Computed values

* SiO2 (I-42d, No. 122): an optimally tuned hybrid calculated band gap 10.28 eV [experimental value: SiO2 (phase not stated): band gap 9.0 eV (indirect)]
* MgIn8Ga2 (Cmmm): r²SCAN interband ε2 (0.5 eV) 212, interband ε2 (0.75 eV) 134, interband ε2 (1 eV) 78, interband ε2 (1.25 eV) 52, interband ε2 (1.5 eV) 33, interband ε2 (2 eV) 16
* CsRb2SrBr5 (Immm): r2SCAN+rVV10 energy above hull 60 meV/atom, cohesive energy 3.41 eV/atom, density 3.44 g/cm³
* NiMn(SeO4)2 (P-3m1): r2SCAN+U hole mass (in the ab plane) 1.8 m_e, hole mass (along c) 3.8 m_e
* Mn19Pb4As10 (P-3m1, No. 164): r²SCAN largest atomic moment 4.30 μB, magnetisation 0.00 T, size of the spin polarisation at Fermi level 0.00 %, lead of parallel spins over the best other order -182 meV per magnetic atom
* Sr3(AsO4)2 (P21/c, No. 14): r2SCAN with spin–orbit coupling valence spin splitting 0.00 meV, valence spin splitting coefficient α 0.00 eV Å, conduction spin splitting 0.00 meV, conduction spin splitting coefficient α 0.00 eV Å
* Mg5VO6 (C2/m): r2SCAN+U Neel temperature 5.7 K, mean field temperature 11 K, Curie Weiss temperature -21 K
* Sc2HfZr (Pmm2, No. 25): r²SCAN interband ε2 (0.5 eV) 78, interband ε2 (0.75 eV) 61, interband ε2 (1 eV) 43, interband ε2 (1.25 eV) 33, interband ε2 (1.5 eV) 24, interband ε2 (2 eV) 15
* pyrochlore Lu2V2O7 (Fd-3m, No. 227): r²SCAN (remark: doubtful: the average over energy may be far from the value at the Fermi level itself, and can even change the other way) density of states within about 0.4 eV of the Fermi level 0.226 states/eV per atom
* beta-Sn, +1.5% axial strain along [100] at fixed cross-section: optB88-vdW lowest optical phonon at the zone centre (negative if imaginary) 38.60 cm⁻¹
* NbCoSn half-Heusler, 600 K: r²SCAN frequency below which heat is carried in 100 nm grains (50%) 111 cm-1, frequency below which heat is carried in 100 nm grains (90%) 201 cm-1
* MgYPt2Si2 (P-3m1, No. 164): PET-OMat-S (machine-learned potential) shear modulus (Hill average) 46.43 GPa, Young's modulus (Hill average) 123.1 GPa, elastic constant C11 232.7 GPa, elastic constant C12 113.0 GPa, elastic constant C13 78.40 GPa, elastic constant C33 126.0 GPa
* Cd(BH4)2 (P42nm, No. 102): r²SCAN largest electrons' part of the Pockels coefficient 1.10 pm/V
* Cs2InPuBr6 (P21/c, No. 14): r2SCAN+U quadrupole coupling size (In) 14.9 MHz, highest NQR line (In) 2.48 MHz
* In2BiSe (R-3m): LDA energy of formation -0.19 eV per atom
* YNiZn2 (Cmcm, No. 63): r²SCAN (remark: metallic, and in good metals electrons carry most of the heat) bulk over shear modulus 2.93, longitudinal sound speed 4.49 km/s, transverse sound speed 2.18 km/s, mean sound speed 2.44 km/s, Debye temperature 281 K, minimum lattice thermal conductivity 0.73 W/(m K)
* In3GaN3Sb (Pmm2, No. 25): GGA-PBEsol lowest optical phonon at the zone centre (negative if imaginary) 53.27 cm⁻¹
* CdHg3SSe2Te (Cm, No. 8): HSE volume 29.8 Å³ per atom
* IrAuZn2 (P4/mmm, No. 123): r²SCAN plasma frequency 4.96 eV, rms Fermi velocity 7.70 ×10⁵ m/s, resistivity times mean free path 17.3 ×10⁻¹⁶ Ω m², lowest plasma frequency 4.42 eV, highest plasma frequency 5.88 eV, resistivity times mean free path along best axis 12.0 ×10⁻¹⁶ Ω m²
* MgCuAs (P3m1): GGA-PBEsol volume 18.1 Å³ per atom [experimental value: MgCuAs (P4/nmm): volume 16.31 Å³/atom (diffraction)]
* CoSi2/CdSe (10-10) Schottky junction: r2SCAN with HSE06 band edges (remark: this method failed a lab check: a barrier's change between two contacts on one III–V crystal; this method failed a lab check: a barrier's change between two nitrides or other such compounds on Si or Ge) electron barrier -0.00481 eV, hole barrier 1.42 eV
* I4/mmm In(101) on Cmcm YBO3(100): r2SCAN+rVV10 (remark: this method failed a lab check: work of separation) work of separation 0.83 J/m²
* inverse spinel NiGa2O4 (Imma, No. 74): r2SCAN+U (remark: without scattering by spins) lattice thermal conductivity along a at 300 K by the Boltzmann equation in r2SCAN+U 35.68 W/(m K), lattice thermal conductivity along b at 300 K by the Boltzmann equation in r2SCAN+U 35.41 W/(m K), lattice thermal conductivity along c at 300 K by the Boltzmann equation in r2SCAN+U 36.81 W/(m K), lattice thermal conductivity in its best direction at 300 K by the Boltzmann equation in r2SCAN+U 36.81 W/(m K), mean lattice thermal conductivity with one isotope of each element at 300 K by the Boltzmann equation in r2SCAN+U 36.53 W/(m K) [experimental value: NiGa2O4 (alloy, Fd-3m): thermal conductivity 9 W/(m K) (film, 50 nm, 295 K, time-domain thermoreflectance)]
* Sr2Fe3O6Te (I4/mmm, No. 139): HSE volume 19.9 Å³ per atom